CaCo3(P2O7)2 [P21/c], (10-1) facet, outermost layer a half layer of O, subsurface Co, O (out of PO), O, P (out of PO), a half layer of O and O / r2SCAN+U / surface energy 0.87 J/m^2
pyrochlore yttrium dititanate / r2SCAN shifted to the HSE06 gap / static index of refraction (electronic only) 2.18 / high-frequency relative permittivity 4.75 / index of refraction at 589 nm 2.25 / ν_d 24 / direct-transition absorption onset at α = 1 × 10⁴ cm⁻¹ 4.52 eV / computed absorption onset relative to the band gap 0.03 eV; vs measured: refractive index 2.34 (quoted bulk value)
TaIr [I41/amd], (101) surface, 10.6 Å film / PBEsol / average DOS within approximately ±0.2 eV of the Fermi level 0.887 states/eV per atom
LaCo2Al10 [Cmcm] / r2SCAN / atomic volume 15.7 Å^3/atom